compound & space group & functional & result & experiment \\
\hline
Mg₃SeS₂ & Immm & HSE & calculated direct gap E_g^dir 3.24 eV & - \\
K2MgPuSe4 & P2/m & HSE & calculated direct gap E_g^dir 1.58 eV & - \\
CsGaH₂ & Pnma & r²SCAN & calculated direct gap E_g^dir 1.65 eV & - \\
Ca3As2P & P-62m & HSE & calculated direct gap E_g^dir 1.67 eV; calculated SOC-corrected band gap 0.40 eV & - \\
Sn12PoS23 & P1 & HSE06+D3 & calculated direct gap E_g^dir 1.02 eV; calculated SOC-corrected band gap 0.95 eV; ρ_calc 4.91 g/cm³; signed distance to the hull of all other phases (positive above) 85 meV per atom & - \\
CsKSnS₃ & C2/m & HSE & calculated direct gap E_g^dir 3.46 eV; calculated SOC-corrected band gap 3.40 eV; calculated E_g^dir (with SOC) 3.46 eV & - \\
Cu2GeSeS2 & Imm2 & HSE & calculated direct gap E_g^dir 0.72 eV; calculated SOC-corrected band gap 0.72 eV & - \\
ottemannite tin sesquisulfide & Pnma & PBE0 & calculated direct gap E_g^dir 2.38 eV & - \\
PbGe2Te3 & P3m1 & HSE & calculated direct gap E_g^dir 1.13 eV & - \\
Li₃Cr₂(PO₄)₂F₂ & P1̄ & r²SCAN+U & calculated direct gap E_g^dir 1.24 eV & - \\
C₁₆H₁₄K₂N₆O₅ & C2 & HSE & calculated direct gap E_g^dir 4.35 eV; calculated SOC-corrected band gap 4.10 eV & - \\
MgGe₂O₅ & C2/c & r²SCAN & calculated direct gap E_g^dir 3.29 eV & - \\
CeH₂Cl₆ & C2/c & r²SCAN+rVV10 & calculated direct gap E_g^dir 1.52 eV & - \\
C₁₆H₁₉CrS₂ & P1̄ & HSE & calculated direct gap E_g^dir 3.21 eV & - \\
4H-lead(II) iodide & - & HSE & calculated direct gap E_g^dir 2.94 eV; calculated SOC-corrected band gap 2.05 eV; calculated E_g^dir (with SOC) 2.05 eV & PbI2 (P63mc): band gap = 2.44 eV (nanostructure, 27 nm, band-edge photoluminescence peak wavelength), band gap = 2.46 eV (nanostructure, 6 nm, band-edge photoluminescence peak wavelength) \\
plutonium oxychloride (PuOCl) & P4/nmm & r²SCAN+U & calculated direct gap E_g^dir 0.98 eV; calculated SOC-corrected band gap 0.83 eV & - \\
cubic cadmium sulphide & F4̄3m & r²SCAN & calculated direct gap E_g^dir 1.54 eV & band gap = 2.42 eV (sphalerite, 298 K) \\
orthorhombic NH₄H₂PO₄ & - & r²SCAN+rVV10 & calculated direct gap E_g^dir 5.97 eV & NH4H2PO4 (I-42d): optical gap = 6.8 eV (approximate one-photon absorption edge) \\
Ag₃MoBr₂Cl₆ & C2/m & HSE & calculated direct gap E_g^dir 0.08 eV & - \\
YPSe₄ & P2₁/c & HSE & calculated direct gap E_g^dir 2.08 eV; calculated SOC-corrected band gap 2.07 eV & - \\
LiSrLaS₃ & Pnma & HSE & calculated direct gap E_g^dir 2.81 eV; calculated SOC-corrected band gap 2.79 eV & - \\
vanadium(V) oxide (V₂O₅) & Pnma & HSE & calculated direct gap E_g^dir 3.73 eV; calculated SOC-corrected band gap 3.56 eV & V2O5 (Pmmn): smallest direct gap = 2.3 eV (powder, diffuse reflectance); V2O5 (layered bulk V2O5, Pmmn): optical gap = 2.35 eV (optical measurement from earlier literature) \\
CsFeMo₂O₈ & P3̄m1 & HSE & calculated direct gap E_g^dir 3.90 eV & - \\
HgZn₃Se₄ & I4̄2m & HSE & calculated direct gap E_g^dir 1.62 eV; calculated SOC-corrected band gap 1.48 eV & - \\
CaNiAs2O7 & P21/c & HSE & calculated direct gap E_g^dir 4.83 eV & - \\
La2Pd2O5 & P42/m & r²SCAN & calculated direct gap E_g^dir 1.60 eV & - \\
C₂₁H₁₇NO & Pc & r²SCAN+rVV10 & calculated direct gap E_g^dir 3.49 eV & - \\
Cu₃ScS₃ & R3̄ & r²SCAN & calculated direct gap E_g^dir 1.36 eV & Cu3ScS3 (trigonal, P-3): band gap = 1.86 eV (thermal gap from conductivity) \\
Sr₂(CN₂)Cl₂ & C2/m & HSE & calculated direct gap E_g^dir 5.91 eV & - \\
Tl2Ag2HfTe4 & C2/m & r²SCAN+rVV10 & calculated direct gap E_g^dir 0.30 eV; calculated SOC-corrected band gap 0.22 eV & - \\
filled skutterudite ThFe₄P₁₂ & - & GW (G0W0 from r²SCAN) & calculated direct gap E_g^dir 0.97 eV; QP weight at the CBM 0.74; calculated SOC-corrected band gap 0.96 eV; calculated E_g^dir (with SOC) 0.96 eV & - \\
C19H14F3OP & P-1 & r²SCAN+rVV10 & calculated direct gap E_g^dir 4.21 eV & - \\